Compound & Space group & Case & Method & Remark & Result & lab value \\
\hline
Sn2MnF6 & #1 & - & r2SCAN meta-GGA & - & crystal density 4.87 g/cc; decomposition energy (negative if stable) 12 meV atom⁻¹; atomization energy per atom 4.22 eV atom⁻¹ & - \\
Bi2SrO6 & #162 & - & r2SCAN meta-GGA & - & crystal density 6.92 g/cc; decomposition energy (negative if stable) 21 meV atom⁻¹; atomization energy per atom 4.09 eV atom⁻¹ & - \\
TiSnSe4 & - & sheet, +2% biaxial strain in its plane & PET-MAD-S 1.6 (machine-learned potential) & - & energy difference ΔE with respect to the unstrained lattice 7.409 meV atom⁻¹; mean in-plane 2D stress (positive = tensile) 1.441 N/m & - \\
Cr4B9 & #160 & - & DFT (PBE) & - & volume per atom 7.7 Å³/atom & - \\
wurtzite ZnS & P63mc & at 10 GPa & DFT (PBEsol) & - & volume per atom 17.4 Å³/atom & ZnS (P63mc) at ambient pressure: volume = 19.81 Å³/atom (diffraction) \\
InOF & #70 & - & r²SCAN+rVV10 & - & crystal density 6.63 g/cc; decomposition energy (negative if stable) -17 meV atom⁻¹; atomization energy per atom 4.48 eV atom⁻¹ & density = 6.6 g/cm³ \\
NbGa3 & I4/mmm & - & DFT (PBEsol) & - & bulk modulus B_0 139 GPa & - \\
Nb3AsTe3 & #176 & - & a learned potential, quasi-harmonic to first order, on a structure that the potential relaxed and DFT didn't & - & MLIP-predicted CLTE at T = 300 K, averaged over the three axes 8.5 ppm/K; linear thermal expansivity α averaged over 300–1000 K with a machine-learned force field 8.8 ppm/K; average Grüneisen parameter at 300 K from a machine-learning potential 1.19; (∂P/∂T)_V at 300 K from a machine-learned interatomic potential 1.97 MPa/K; linear thermal expansion coefficient along the a axis at 300 K from a machine-learning potential 5.9 ppm/K; b-axis CTE at 300 K (ML potential) 5.9 ppm/K & - \\
CdCl2 & - & two-dimensional crystal, double layer, interlayer rotation 180°, Cl over a subsurface Cl site & HSE03 & - & calculated lowest direct band-gap energy E_dir 4.926 eV & - \\
α-Sn & Fd-3m & +2% uniaxial strain along [111] & DFT (PBE) & - & min. optical phonon freq. at Γ (imag. as negative) 177.9 cm⁻¹ & - \\
InSbTe2 & #166 & - & DFT (PBE) & - & volume per atom 33.0 Å³/atom & - \\
AlTi3Ru4 & #229 & - & r2SCAN meta-GGA & - & electronic DOS in a window of about ±0.4 eV centered on the Fermi energy 0.343 states/eV per atom; energy relative to the composition-weighted average of RuAl and RuTi in their Pm-3m forms -53.61 meV atom⁻¹ & - \\
CuAgCl2 & #166 & - & r²SCANh & doubtful: the step to a band edge, which was taken from another method's bands, may not hold here & calculated band gap E_g 1.47 eV & - \\
Sc3CBi & Pm-3m & - & r2SCAN meta-GGA & - & ρ_ph(300 K) along the best-conducting direction (r2SCAN) 34.77 μΩ-cm; resistivity ratio of the least conductive to the most conductive direction at the r2SCAN level 1; phonon-limited resistivity at 77 K from the Ziman formula (r2SCAN) 5.02 μΩ-cm; r2SCAN relative temperature coefficient of the electron-phonon resistivity, d(ln ρ)/dT, at 300 K 0.382 % per K; r2SCAN Drude scattering time τ at 300 K 8.0 fs; r2SCAN plasma frequency 4.19 eV & - \\
RbMnTiO4 & C2/m & - & r²SCAN+U+rVV10 & - & crystal density 4.62 g/cc & - \\
ScLi2RbF6 & #160 & - & r2SCAN meta-GGA & - & magnetization M 0.00 Bohr magnetons per atom & - \\
cubic SnMg2 & - & start: HSE06 & G0W0 from HSE06 & - & min. E_g^dir (G0W0, HSE06 start) 2.11 eV; minimum direct gap minus fundamental gap (G0W0 on HSE06) 1.62 eV & smallest direct gap = 1.2 eV \\
alpha-TeO2 & #92 & - & r²SCAN+D3(BJ) & - & hole effective mass (harmonic mean over directions) 2.439 m_0 & - \\
IrCoNi2Si4 & Pm & - & PET-OMat-S (machine-learned potential) & - & bulk modulus B_0 177 GPa & - \\
Mo2WTa & #225 & - & r2SCAN meta-GGA & - & min. optical phonon freq. at Γ (imag. as negative) 165.7 cm⁻¹; e-ph coupling constant 0.241; electronic mean free path at T = 300 K 18.53 nm & - \\
BaTeBr6 & #148 & - & HSE06 hybrid DFT & - & calculated min. direct gap 2.50 eV & - \\
SnCoV & #216 & in the unit cell of NbCoSn & DFT-LDA & - & maximum spin magnetic moment on a single atom 0.000 μB & - \\
PbCl2 & #225 & - & DFT (PBE) & - & bulk modulus B_0 37 GPa & PbCl2 (Pnma): bulk modulus = 34 GPa (powder, high-pressure XRD equation of state) \\
CsPaTe3 & P63/mmc & - & r²SCAN+rVV10 & - & crystal density 5.88 g/cc; decomposition energy (negative if stable) 16 meV atom⁻¹; atomization energy per atom 4.16 eV atom⁻¹ & - \\